First-principles data

r2SCAN gives CrN3Na3 (space group Cmc2_1) a computed least direct gap of 0.90 eV.

BLYP predicts that AlNiY (space group P-62m) has a lattice constant a of 7.142 Å and a lattice constant c of 3.861 Å. When it is measured, a = 7.045, c = 3.845 Å (hexagonal ZrNiAl type, 300 K, powder XRD).